Computed values

Within r2SCAN+U+rVV10, FeScO2Br2 (space group Pmm2, no. 25) is found to have an electron effective mass m* (in-plane) of 14 m0, a m*_DOS (electrons) of 11 m0, a conduction band effective density of states Nc at room temperature of 8.7e+20 cm^-3, a separation between the lowest conduction band and the next one of the same spin of 0.03 eV, a valence-band hole effective mass of 1.5 m0 and a mh* (∥ layers) of 1.0 m0.

BaGa2Ge2O8 (space group P2_1/c, no. 14) was studied in DFT (r2SCAN), where its b-axis electron effective mass equals 0.42 m0 and its me* perpendicular to that axis equals 0.44 m0.

Ca6Al2Sb (space group Immm, no. 71) was studied in DFT (r2SCAN), where its resistivity × MFP, worst axis equals 57.6 ×10⁻¹⁶ Ω m².

Within DFT (r2SCAN), Na3Ca2TaO6 (space group Fddd, no. 70) is found to have a cell volume per atom of 12.7 A^3/atom. When it is measured, the volume is 12.81 Å³/atom (298 K, diffraction).

Within r2SCAN+rVV10, Y4As2S3 (space group P-3m1, no. 164) is found to have a bulk elastic modulus of 43 GPa.

Within DFT (r2SCAN), TiIrZn (space group Cmcm, no. 63) is found to have a Zn quadrupolar coupling constant CQ (absolute value) of 30.5 MHz and a highest-frequency Zn NQR line of 9.11 MHz.

Within hybrid DFT (HSE06), the (Sn_{Ge} + N_{Ge}) complex in Ge is found to have a pairing energy for N_{Ge}^• + Sn_{Ge}^× → (N_{Ge}-Sn_{Ge})^• (positive = bound) of 0.51 eV, a pairing energy for N_{Ge}^× + Sn_{Ge}^× → (N_{Ge}-Sn_{Ge})^× (positive = bound) of 0.47 eV and a pairing energy for N_{Ge}′ + Sn_{Ge}^× → (N_{Ge}-Sn_{Ge})′ (positive = bound) of 0.39 eV.

Within DFT (r2SCAN), Ni2CoGe (space group I4/mmm) is found to have an occupation n_4p per Ge atom of 3.2 and a Ge 4p-band center vs. EF (occupied states) of -4.96 eV.

Within HSE06 with spin–orbit coupling, holes in Bi2ScAlO6 (space group P2_1/c, no. 14) is found to have a (S²σ/τ)_max at room temperature of 11 ×10¹⁰ W/(m K² s), a (S²σ/τ)_max at T = 600 K of 29 ×10¹⁰ W/(m K² s) and a (S²σ/τ)_max at T = 900 K of 42 ×10¹⁰ W/(m K² s).

Ni4AuSn3 (space group P4/mmm) was studied in DFT (PBEsol), where its stiffness matrix element C33 equals 172.3 GPa, its stiffness matrix element C44 equals 43.65 GPa, its ν_VRH equals 0.406, its polycrystalline longitudinal sound velocity equals 4.090 km s⁻¹, its polycrystalline shear wave velocity equals 1.624 km s⁻¹ and its Debye temperature (elastic) equals 223.0 K.

Cu2ZnMnTe4 (space group I-42m) was studied in r2SCAN+rVV10, where its Te c-axis RMS displacement at 298 K equals 0.138 angstrom and its u_rms of Te perpendicular to c at 298 K equals 0.137 angstrom.

Within DFT (r2SCAN), ScCr6Ge6 (space group Amm2, no. 38) is found to have an rms displacement of Ge along the a axis at 298 K of 0.063 angstrom, an rms displacement of Ge along the b axis at 298 K of 0.084 angstrom and a Ge c-axis RMS displacement at 298 K of 0.082 angstrom.

CsIn2GaSb2Te2 (space group I-4m2) was studied in r2SCAN+rVV10, where its bulk elastic modulus equals 33 GPa.

Within r2SCAN+rVV10, ordered HfSe0.5S1.5 (space group P-3m1, no. 164) is found to have a modulus of rigidity of 26.3 GPa, a Young's modulus E of 63.9 GPa, a negative ratio of transverse to axial strain of 0.22, a density of 6.36 g/cm^3, a bulk modulus of 28.7 GPa and a Ranganathan–Ostoja-Starzewski anisotropy index of 5.3.

Within DFT (r2SCAN), Na2YCdF8 (space group Pmmm, no. 47) is found to have a minimum cadmium–fluorine bond distance d_min of 2.27 angstrom, a minimum yttrium–fluorine bond distance d_min of 2.27 angstrom and a minimum sodium–fluorine bond distance d_min of 2.36 angstrom.

C12H36AgBiI12N4 (space group P-1, no. 2) was studied in r2SCAN+rVV10, where its K/G equals 2.04, its longitudinal wave velocity equals 2.53 km s⁻¹, its vt equals 1.38 km s⁻¹, its Debye sound velocity vD equals 1.54 km s⁻¹, its Debye temperature θD equals 186 K and its minimal lattice thermal conductivity (k_min) equals 0.49 W/m·K.

Within DFT (r2SCAN), Fe5Si3 (space group I4/mcm) (no spin) is found to have an E_f of 0.05 eV per atom. Experiment gives Fe5Si3 (P63/mcm) a formation enthalpy of -244.8 kJ/mol.

MgMn6Si6 (space group P6/mmm, no. 191) was studied in DFT (r2SCAN), where its EFG tensor eigenvalue Vzz for Mg equals -0.60 ×10²¹ V/m², its (Vxx − Vyy)/Vzz at the Mg site equals 0.00, its Mg quadrupolar coupling constant CQ (absolute value) equals 2.89 MHz, its highest-frequency Mg NQR line equals 0.867 MHz, its EFG tensor eigenvalue Vzz for Mn equals -6.68 ×10²¹ V/m² and its (Vxx − Vyy)/Vzz at the Mn site equals 0.64.

Within r2SCAN with spin–orbit coupling, holes in rhombohedral Sb2Se3 (remark: The undoped crystal's own electrons and holes change the coefficient by 10 μV/K or more up to 10¹⁸ per cm³ at 300 K, up to 10¹⁹ at 600 K and up to 10²⁰ at 900 K, and the second set's often at heavier doping and lower temperature too. Those values hang on the gap, and on giving electrons and holes the same relaxation time. r2SCAN usually makes a gap too narrow. HSE06 gives these bands a gap of 0.19 eV) is found to have a (S²σ/τ)_max at room temperature of 24 ×10¹⁰ W/(m K² s) and a (S²σ/τ)_max at T = 600 K of 51 ×10¹⁰ W/(m K² s).

Within DFT (r2SCAN), Sr2Pt2Ge (space group C2/c) is found to have an occupation n_5d per Pt atom of 9.2, a Pt 5d-band center vs. EF (occupied states) of -3.37 eV, an occupation n_4s per Ge atom of 1.7, a Ge 4s-band center vs. EF (occupied states) of -8.72 eV, an occupation n_4p per Ge atom of 3.3 and a Ge 4p-band center vs. EF (occupied states) of -3.15 eV.

CoPt3 (space group Pm-3m, no. 221) was studied in DFT (PBEsol), where its near-Fermi-level density of states (DOS, window half-width ≈ 0.2 eV) equals 1.334 states/eV per atom, its ⟨vF⟩ equals 3.169 10⁵ m/s, its spin polarisation of the electronic states near the Fermi level equals -44.37 % and its maximum site-projected spin moment equals 1.905 Bohr magnetons. Measurements on it find an ordered moment of 1.64 μB (for Co, polarized neutron diffraction).

Al7HfTa16O48 (space group Fmmm, no. 69) was studied in r2SCANh, where its density equals 8.61 g/cm^3 and its energy relative to the most stable decomposition products equals 47 meV per atom.

Y4Co4Al (space group C2/m, no. 12) was studied in DFT (r2SCAN), where its average Y Bader charge equals 1.48 e, its average Co Bader charge equals -1.58 e and its average Al Bader charge equals 0.41 e.

Within DFT (r2SCAN), Ba2ScRhO6 (space group Fm-3m, no. 225) is found to have an imaginary dielectric function ε2 (interband only) at 3 eV of 1.1 and an imaginary dielectric function ε2 (interband only) at 5 eV of 4.2.